DFT results

1. AlGa₆As₇ (R3): HSE06 theoretical maximum bandgap in the neighbourhood of the Fermi energy 1.575 eV, theoretical electronic gap between occupied and empty levels 1.575 eV
2. α-cristobalite GeO₂, neutral interstitial oxygen (Oᵢ), 24-atom cell: HSE06 theoretical maximum bandgap in the neighbourhood of the Fermi energy 4.469 eV, theoretical electronic gap between occupied and empty levels 4.469 eV; vs expt.: undoped GeO2 (amorphous): optical gap 5.63 eV
3. half-Heusler IrTiAs, phosphorus incorporated on the arsenic sublattice (P_As), 1 in 16: GW (G₀W₀@r2SCAN) theoretical maximum bandgap in the neighbourhood of the Fermi energy 0.970 eV, theoretical electronic gap between occupied and empty levels 0.970 eV
4. stannite ZnCu₂GeSe₄ (I4̄2m), tin incorporated on the copper sublattice (Sn_Cu), 1 in 8: rMS-RPBEl theoretical maximum bandgap in the neighbourhood of the Fermi energy 0.202 eV, theoretical electronic gap between occupied and empty levels 0.000 eV; vs expt.: undoped ZnCu2GeSe4 (phase not stated): band gap 1.63 eV (direct)
5. Rb3TeF (Pm-3m), As substituting for Te, 1 in 7: PBEsol theoretical maximum bandgap in the neighbourhood of the Fermi energy 1.534 eV, theoretical electronic gap between occupied and empty levels 0.000 eV
6. Ag₂Rb₂GeS₄ (C2/c), phosphorus incorporated on the sulfur sublattice (P_S) (site 2 of 2), 1 in 16: HSE12 (remark: doubtful) theoretical maximum bandgap in the neighbourhood of the Fermi energy 1.657 eV
7. MnCr2O8, sheet: HSE12 theoretical maximum bandgap in the neighbourhood of the Fermi energy 3.369 eV, theoretical electronic gap between occupied and empty levels 3.369 eV, highest spin moment of any atom 2.720 Bohr magnetons
8. Sn₂Ge₁₁Si₃ (Pm): HSE06 theoretical maximum bandgap in the neighbourhood of the Fermi energy 0.350 eV, theoretical electronic gap between occupied and empty levels 0.350 eV
9. Sc₂Ba₂O₅ (P4/mmm), strontium incorporated on the barium sublattice (Sr_Ba) (8-fold site), 1 in 8: GW (G₀W₀@HSE06) theoretical maximum bandgap in the neighbourhood of the Fermi energy 3.331 eV, theoretical electronic gap between occupied and empty levels 3.331 eV
10. SnHfSi₂O₈ (Cmmm), neutral hafnium-on-silicon antisite defect (Hf_Si), 24-atom cell: HSE06 theoretical maximum bandgap in the neighbourhood of the Fermi energy 5.107 eV, theoretical electronic gap between occupied and empty levels 5.107 eV
11. CdCuAgSiS₄ (I4̄): WC theoretical maximum bandgap in the neighbourhood of the Fermi energy 0.807 eV, theoretical electronic gap between occupied and empty levels 0.807 eV
12. Zn₂SnMgO₄ (Pmm2), neutral missing oxygen atom (v_O) (next to 1 Mg, 1 Sn and 2 Zn), 32-atom cell: HSE06+D3(BJ) theoretical maximum bandgap in the neighbourhood of the Fermi energy 1.833 eV, theoretical electronic gap between occupied and empty levels 1.833 eV
13. Al₄Ga₃P₂As₅ (R3m): HISS theoretical maximum bandgap in the neighbourhood of the Fermi energy 1.982 eV, theoretical electronic gap between occupied and empty levels 1.982 eV
14. scheelite-type CaMoO4 (I41/a), As substituting for O, 1 in 16: HSE06 theoretical maximum bandgap in the neighbourhood of the Fermi energy 1.356 eV, theoretical electronic gap between occupied and empty levels 1.356 eV, M_tot per cell 1 Bohr magnetons, highest spin moment of any atom 0.355 Bohr magnetons; vs expt.: undoped CaMoO4 (I41/a): band gap 3.87 eV (powder, optical band gap)
15. Mg2Zn2STe3 (Pm), neutral Te vacancy (site 2 of 3), 32-atom cell: DD-PBE0 theoretical maximum bandgap in the neighbourhood of the Fermi energy 2.560 eV, theoretical electronic gap between occupied and empty levels 2.560 eV
16. Al₆P₃As₂Sb (Cm), neutral arsenic-on-phosphorus antisite defect (As_P) (site 2 of 3), 72-atom cell: r²SCAN theoretical maximum bandgap in the neighbourhood of the Fermi energy 1.166 eV, theoretical electronic gap between occupied and empty levels 1.166 eV